Cu₅Au₂Zn₂ (space group C2) by r2SCAN → energy above hull 34 meV/atom, cohesive energy 3.33 eV/atom, states at Fermi level 0.26 per eV per atom, unenhanced Sommerfeld coefficient 5.49 mJ/(mol K²), density 11.65 g/cm³, formation energy with spin-orbit coupling -0.086 eV/atom
B35 FeGe by r2SCAN → vibrational entropy (50 K) 4.2 J/(mol K), vibrational entropy (100 K) 17.4 J/(mol K), vibrational entropy (200 K) 42.4 J/(mol K), vibrational entropy (298 K) 60.2 J/(mol K), vibrational entropy (600 K) 93.6 J/(mol K), vibrational entropy (1000 K) 118.8 J/(mol K); vs expt.: FeGe (cubic B20, P213): standard entropy = 65.7 J/(mol K) (single crystal, 298 K, integration of measured specific heat)
Cu₃AsSeS₃ (space group Cm) by r2SCAN → energy above hull 33 meV/atom, cohesive energy 3.50 eV/atom, states at Fermi level 0.09 per eV per atom, unenhanced Sommerfeld coefficient 1.60 mJ/(mol K²), density 4.84 g/cm³
YCoC2 (space group Amm2) by r²SCAN, quasi-harmonic to first order, at constant pressure, with the electrons' part, if any → heat capacity at constant pressure at 300 K by r2SCAN 75.2 J/(mol K)
Ca₃Pt₂Al₂ (space group Pbcm) by r2SCAN → energy above hull 1 meV/atom, cohesive energy 4.44 eV/atom, states at Fermi level 0.42 per eV per atom, unenhanced Sommerfeld coefficient 6.93 mJ/(mol K²), density 5.83 g/cm³, formation energy with spin-orbit coupling -0.880 eV/atom
ScNi₂Ga (space group Fm3̄m) by PBEsol+DMFT → electronic heat capacity coefficient γ 6.672 mJ/(mol K²)
Zr2NbB6 (space group P6/mmm) by r2SCAN → energy above hull 2 meV/atom, cohesive energy 7.07 eV/atom, states at Fermi level 0.20 per eV per atom, unenhanced Sommerfeld coefficient 4.32 mJ/(mol K²), density 6.34 g/cm³
CoCuAl₅ (space group R3m) by PBEsol+DMFT → electronic heat capacity coefficient γ 11.340 mJ/(mol K²)
GeOF2 (space group Pna21) by r²SCAN+rVV10, harmonic (remark: relaxed again to a b axis 9% shorter than its try's) → ratio of the lowest phonon gap's upper edge to its lower (1 if there is no gap) by r2SCAN 1.44, zero-point energy by r2SCAN 66.3 meV per atom, vibrational entropy at 298 K by r2SCAN 102.8 J/(mol K)
SrZn(OH)₄·H₂O (space group P1̄) by r2SCAN → vibrational entropy (50 K) 20 J/(mol K), vibrational entropy (100 K) 61 J/(mol K), vibrational entropy (200 K) 140 J/(mol K), vibrational entropy (298 K) 208 J/(mol K), vibrational entropy (600 K) 359 J/(mol K), vibrational entropy (1000 K) 489 J/(mol K)
garnet-type Mn₃Cr₂Ge₃O₁₂ by r²SCAN+U, quasi-harmonic to first order, at constant pressure, with the electrons' part, if any → heat capacity at constant pressure at 300 K by r2SCAN+U 378 J/(mol K)
amorphous Y50Si29Zr21 oxide by r²SCAN+rVV10 (remark: a learned potential made the glass) → vibrational entropy at 300 K 2.23 k_B per atom, zero-point energy 75.5 meV/atom
BiSO (space group I4/mmm) by PET-OMAD-S (machine-learned potential) → lowest optical phonon at the zone centre (negative if imaginary) 59.55 cm⁻¹, mean linear thermal expansion coefficient at 300 K 13.90 10⁻⁶/K, thermal expansion coefficient across the c axis at 300 K 15.29 10⁻⁶/K, thermal expansion coefficient along the c axis at 300 K 11.14 10⁻⁶/K, mean Grüneisen parameter at 300 K 1.499, heat capacity at constant pressure at 300 K 67.95 J/(mol K)
AgSc(CO3)2 (space group C2/c) by r2SCAN → isochoric heat capacity (50 K) 38 J/(mol K), isochoric heat capacity (100 K) 83 J/(mol K), isochoric heat capacity (200 K) 131 J/(mol K), isochoric heat capacity (298 K) 159 J/(mol K), isochoric heat capacity (600 K) 207 J/(mol K), isochoric heat capacity (1000 K) 230 J/(mol K)
rock-salt CrN by r2SCAN → volume at 300 K 8.97 Å³/atom, density at 300 K 6.11 g/cm³, static bulk modulus 266 GPa, bulk modulus at 0 K 259 GPa, bulk modulus at 300 K 257 GPa, heat capacity at constant pressure at 300 K 36.4 J/(mol K); vs expt.: volume = 8.92 Å³/atom (diffraction), density = 6.14 g/cm³ (cubic, theoretical density), bulk modulus = 257 GPa (powder, 300 K, synchrotron X-ray diffraction in a large-volume press), heat capacity = 12.59 cal/(mol K)
CrNiCo₄Al₂ (space group R3̄m) by PBEsol+DMFT → electronic heat capacity coefficient γ 108.88 mJ/(mol K²)
Hg₂RhV₂S₆ (space group C2/m) by r²SCAN+rVV10 → energy above hull 122 meV/atom, cohesive energy 3.91 eV/atom, states at Fermi level 0.33 per eV per atom, unenhanced Sommerfeld coefficient 8.6 mJ/(mol K²), density 5.54 g/cm³, formation energy with spin-orbit coupling -0.661 eV/atom
Y₂Pd (space group I4/mmm) by r2SCAN → energy above hull 66 meV/atom, cohesive energy 4.67 eV/atom, states at Fermi level 0.65 per eV per atom, unenhanced Sommerfeld coefficient 4.59 mJ/(mol K²), density 6.23 g/cm³
LaSbO (space group C2/m) by r2SCAN → energy above hull 7 meV/atom, cohesive energy 5.57 eV/atom, states at Fermi level 0.016 per eV per atom, unenhanced Sommerfeld coefficient 0.12 mJ/(mol K²), density 6.43 g/cm³, formation energy with spin-orbit coupling -2.471 eV/atom
Sc₂FeCo₃ (space group R3̄m), +0.8% equibiaxial strain in (0001) by PBEsol+DMFT → electronic heat capacity coefficient γ 48.078 mJ/(mol K²)
Ti₃O(PO₄)₃ (space group P2₁/m) by r²SCAN, harmonic → ratio of the lowest phonon gap's upper edge to its lower (1 if there is no gap) by r2SCAN 1.02, zero-point energy by r2SCAN 91.2 meV per atom, vibrational entropy at 298 K by r2SCAN 300 J/(mol K)
La₂FePtSi₄ (space group Amm2) by r2SCAN → energy above hull 88 meV/atom, cohesive energy 5.42 eV/atom, states at Fermi level 0.62 per eV per atom, unenhanced Sommerfeld coefficient 11.60 mJ/(mol K²), density 6.97 g/cm³, formation energy with spin-orbit coupling -0.805 eV/atom
In₂GaSe₄ (space group I4̄2m) by r²SCAN+rVV10 → energy above hull 107 meV/atom, cohesive energy 3.31 eV/atom, states at Fermi level 0.33 per eV per atom, unenhanced Sommerfeld coefficient 5.39 mJ/(mol K²), density 5.12 g/cm³
Hf₃Ga₂Al₄ (space group C2/m) by r2SCAN → energy above hull 105 meV/atom, cohesive energy 4.76 eV/atom, states at Fermi level 0.24 per eV per atom, unenhanced Sommerfeld coefficient 5.13 mJ/(mol K²), density 8.21 g/cm³, formation energy with spin-orbit coupling -0.409 eV/atom
In5P2As3 (space group I-4m2) by PET-OMAD-S (machine-learned potential) → lowest optical phonon at the zone centre (negative if imaginary) 43.27 cm⁻¹, mean linear thermal expansion coefficient at 300 K 4.402 10⁻⁶/K, mean Grüneisen parameter at 300 K 0.526, heat capacity at constant pressure at 300 K 234.1 J/(mol K), entropy at 298.15 K 373.1 J/(mol K)
MgAlO(PO₄) (space group P2₁/c) by r2SCAN → isochoric heat capacity (50 K) 12.8 J/(mol K), isochoric heat capacity (100 K) 43.2 J/(mol K), isochoric heat capacity (200 K) 93.6 J/(mol K), isochoric heat capacity (298 K) 125.6 J/(mol K), isochoric heat capacity (600 K) 171.2 J/(mol K), isochoric heat capacity (1000 K) 188.0 J/(mol K)
Ti₄IrZn (space group C2/m) by r2SCAN → energy above hull 31 meV/atom, cohesive energy 5.02 eV/atom, states at Fermi level 0.72 per eV per atom, unenhanced Sommerfeld coefficient 10.14 mJ/(mol K²), density 7.94 g/cm³, formation energy with spin-orbit coupling -0.465 eV/atom
Sc₂NbZn (space group P4/mmm) by PBEsol+DMFT → electronic heat capacity coefficient γ 9.760 mJ/(mol K²)
Sc₃CuZn₃Si₂ (space group P6̄2m) by r2SCAN → energy above hull 0.0 meV/atom, cohesive energy 3.93 eV/atom, states at Fermi level 0.23 per eV per atom, unenhanced Sommerfeld coefficient 4.95 mJ/(mol K²), density 5.15 g/cm³
CaNiPd (space group Imma) by r2SCAN → energy above hull 21 meV/atom, cohesive energy 4.04 eV/atom, states at Fermi level 0.65 per eV per atom, unenhanced Sommerfeld coefficient 4.62 mJ/(mol K²), density 6.73 g/cm³
B-type AlP3O9 (space group P21/c) by r2SCAN → vibrational entropy (50 K) 10 J/(mol K), vibrational entropy (100 K) 36 J/(mol K), vibrational entropy (200 K) 105 J/(mol K), vibrational entropy (298 K) 172 J/(mol K), vibrational entropy (600 K) 334 J/(mol K), vibrational entropy (1000 K) 481 J/(mol K)
Ni₇Rh₃ (space group C2/m) by r2SCAN → energy above hull 16 meV/atom, cohesive energy 4.88 eV/atom, states at Fermi level 1.08 per eV per atom, unenhanced Sommerfeld coefficient 25.6 mJ/(mol K²), density 10.19 g/cm³